With r2SCAN+U+rVV10, we obtain for Rb2CrCl4 in I4/mmm an imaginary part of the interband dielectric function at 3 eV of 0.06 and an imaginary part of the interband dielectric function at 5 eV of 0.51.
Calculations on LiNbF6 in R-3 with DD-r2SCANH with spin-orbit coupling yield a computed band gap of 10.8 eV.
With r2SCAN, we obtain for Mn3CoAs2 in P-4m2 a ΔEf of -0.4 eV atom⁻¹.
Calculations on Au4In3Sb in Pmm2 with r2SCAN yield a mean Au Bader volume of 23.3 Å3, a mean In Bader volume of 18.9 Å3 and a mean Sb Bader volume of 22.3 Å3.
Calculations on BaZnMoF7 in P2_1/c with r2SCAN+U yield an average Ba Bader charge of 1.77 e, an average Zn Bader charge of 1.51 e, an average Mo Bader charge of 2.16 e and an average F Bader charge of -0.78 e.
With r2SCAN+rVV10, we obtain for Pd(SO4)2 in C2/m an average Pd Bader charge of 1.55 e, an average S Bader charge of 3.97 e and an average O Bader charge of -1.19 e.
With r2SCAN+U, we obtain for K2Mn2CrO6 in C2 a me* at 12° from [10−1] of 2.7 m0, a conduction-band effective mass along the [101] axis of 14 m0 and an electron effective mass me* along the b direction of 34 m0.
Calculations on interstitial Si in coesite (SiO2) in C2/c with r2SCAN with HSE06 band edges yield a (3+/4+) thermodynamic transition level above the valence band edge of 1.73 eV, a (3+/4+) thermodynamic transition level below the conduction band edge of 5.98 eV, a (2+/3+) thermodynamic transition level above the valence band edge of 1.93 eV, a (2+/3+) thermodynamic transition level below the conduction band edge of 5.77 eV, a (+/2+) thermodynamic transition level above the valence band edge of 3.42 eV and a (+/2+) thermodynamic transition level below the conduction band edge of 4.29 eV.
With HSE06, we obtain for a two-dimensional crystal of HfZrTi2Se8 (uniaxial strain of +0.5% in the sheet plane, transverse to the shortest primitive vector) a unit-cell parameter a of 7.325 Å, a b lattice parameter of 12.77 Å, a mean nearest-neighbour distance of 2.585 Å, a thickness t measured between outermost atomic centres of 3.101 Å, a shortest Ti–X distance (X in the first shell) of 2.570 Å and a maximum distance from Ti to its first-shell neighbors of 2.573 Å.
Calculations on Ti5Ta2Nb4 in C2/m with r2SCAN yield a ΔEf of 0.1 eV atom⁻¹.
With r2SCAN, we obtain for Ti2InC in R3m an imaginary part of the interband dielectric function at 0.5 eV of 40, an imaginary part of the interband dielectric function at 0.75 eV of 42, an imaginary part of the interband dielectric function at 1 eV of 29, an imaginary part of the interband dielectric function at 1.25 eV of 22, an imaginary part of the interband dielectric function at 1.5 eV of 18 and an imaginary part of the interband dielectric function at 2 eV of 18.
Calculations on NiCu in Pmma with r2SCAN yield a ΔEf of 0.1 eV atom⁻¹.
Calculations on SbScSeSTe in Cm with SevenNet-l3i5+D3(BJ) (machine-learned potential) yield a B0 of 38 GPa.
Calculations on Li2BiS3 in P-1 with HSE06 yield a computed smallest valence-to-conduction band separation at the same k-point of 2.12 eV, a computed band gap in the presence of spin-orbit coupling of 1.77 eV and a computed minimum direct band gap with spin-orbit coupling of 1.87 eV.
Calculations on P vacancy in Ca8AsP3I4 in R-3m with r2SCAN+rVV10 with HSE06 band edges (remark: further charges may be stable) yield a ZPL (e⁻ capture at q = +2) of 1.32 eV, a Franck–Condon shift for electron capture at charge +2 of 0.42 eV, an avg. phonon energy (e⁻ capture at q = +2) of 23 meV, a lower bound on the Huang–Rhys factor S for electron capture in charge state +2 of 17.8, a classical electron capture barrier ΔEb (initial charge +2) of 0.49 eV and a luminescence peak if a centre of charge +2 captures an electron radiatively of 0.90 eV.
Calculations on Mo2ReSnS8 in Amm2 with rVV10 yield a cell volume per atom of 20 A^3/atom.
Calculations on SrY2O4 in Fd-3m with mTASK yield a directional harmonic mean hole mass ⟨1/mh*⟩⁻¹ of 1.620 m0.
With r2SCAN+U+rVV10, we obtain for Cu5O2(PO4)2 in P-1 a cell volume per atom of 11 A^3/atom. Measurements on Cu5O2(PO4)2 (P-1) find a volume of 11.35 Å³/atom (diffraction).
Calculations on Ag2FeSnS4 in I-42m with r2SCAN yield a shear modulus G of 17.2 GPa, an elastic modulus of 47.2 GPa, a Poisson's ratio of 0.37, a density of 4.71 g/cm³, an incompressibility K of 61.1 GPa and a universal anisotropy index (5G_V/GR + KV/KR − 6) of 1.1. Measurements on it find a density of 4.77 g/cm³ (hocartite, calculated for ideal formula, X-ray cell).
Calculations on BaPt5Ge2 in Immm with r2SCAN yield an imaginary part of the interband dielectric function at 0.5 eV of 45, an imaginary part of the interband dielectric function at 0.75 eV of 49, an imaginary part of the interband dielectric function at 1 eV of 34, an imaginary part of the interband dielectric function at 1.25 eV of 32, an imaginary part of the interband dielectric function at 1.5 eV of 25 and an imaginary part of the interband dielectric function at 2 eV of 20.
With r2SCAN, we obtain for MgZn2-type ScRe2 a ρλ along the worst axis of 14.0 ×10⁻¹⁶ Ω m².
Calculations on melt-quenched amorphous Zn0.65Mg0.21Ga0.07W0.07O1.175 with r2SCAN+rVV10 (remark: a learned potential made the glass; this method failed its lab check; its conductivities tend to be low) yield an Allen–Feldman κ at 600 K of 0.857 W/(m K).
With phonons at Γ and the response to a field (r2SCAN+rVV10), we obtain for ReTeS in F-43m (temperature: 600, bands: hse06, carriers: holes, doping: 19) an ε_static as supplied to AMSET of 16.1 and an effective phonon energy for polar optical scattering of 23 meV.
Calculations on Sc2ZrZn9 in R-3m with r2SCAN yield a magnetic moment per atom of 0.0 Bohr magnetons per atom.
With r2SCAN, we obtain for Cr4Ga2CN in P-3m1 a ΔEf of -0.3 eV atom⁻¹.
With v2-sregTM, we obtain for MnCo4Ga3 in R-3m (-3.6% (0001) biaxial strain) an average DOS within approximately ±0.2 eV of the Fermi level of 0.552 states/eV per atom, a spin polarization P close to the Fermi level of 41.94 % and a maximum atom-resolved spin moment of 2.897 Bohr magnetons.
With r2SCAN, we obtain for Li2H4O2BrI in Pmm2 ([001] axis strained by +1%, remaining dimensions unchanged) a computed band gap of 4.4 eV.
With r2SCAN, we obtain for Ca2Pd2Al in Fdd2 a shortest Pd–Al bond length of 2.49 Å and a shortest Ca–Pd bond length of 3.06 Å.
With r2SCAN, we obtain for the N_O-B_Mg complex in MgO (remark: B_Mg–N_O(+4) has rearranged away from the named sites; B_Mg–N_O(+4) may not be converged) a (0/4+) thermodynamic transition level above the valence band edge of 0.45 eV.
Calculations on Sc2TcNi in P4/mmm with r2SCAN yield a ΔEf of -0.3 eV atom⁻¹.
With r2SCAN, we obtain for Zr2MoB6 in P6/mmm an elastic modulus c11 of 571 GPa, an elastic modulus c12 of 80.5 GPa, an elastic modulus c13 of 156 GPa, an elastic modulus c33 of 418 GPa and an elastic modulus c44 of 216 GPa.
Calculations on the (001) face of RhGa4 in P-42_1c (9.7-Å-thick slab) with SevenNet-0 (machine-learned potential) yield a surface energy of 0.9 J m-2.